When Ge (diamond cubic, Fd-3m) is measured, the highest zone-centre phonon is 300.5 cm⁻¹ (300 K, micro-Raman spectroscopy). According to DFT-r2SCAN, 4H-Ge (P63/mmc) (remark: without LO-TO splitting) has a highest Γ-point phonon frequency of 296 cm-1.
According to DFT-r2SCAN, Ca2MgNi2 (Immm) (remark: without LO-TO splitting) has a highest Γ-point phonon frequency of 251 cm-1.
According to DFT-PBEsol, Rb₂TeO₃ (P321) (-1.5% equibiaxial strain in (0001)) (remark: without LO-TO splitting) has a highest Γ-point phonon frequency of 750 cm-1.
At the DFT-r2SCAN level, RbDyS₂O₈ (Pnna) (remark: without LO-TO splitting) shows a highest Γ-point phonon frequency of 1213 cm-1.
According to HSEsol, CdHgSi₂As₄ (I-4) (remark: without LO-TO splitting) has a highest Γ-point phonon frequency of 401 cm-1.
At the PET-MAD-S 1.6 (machine-learned potential) level, Au₂Ca₃Sr₄ (C2/m) (remark: without LO-TO splitting) shows a highest Γ-point phonon frequency of 175 cm-1.
According to DFT-r2SCAN, InGaB2As4 (Amm2) (remark: without LO-TO splitting) has a highest Γ-point phonon frequency of 602 cm-1.
At the DFT-r2SCAN level, Co4Zn (I4/m) (at 12 GPa) (remark: without LO-TO splitting) shows a highest Γ-point phonon frequency of 299 cm-1.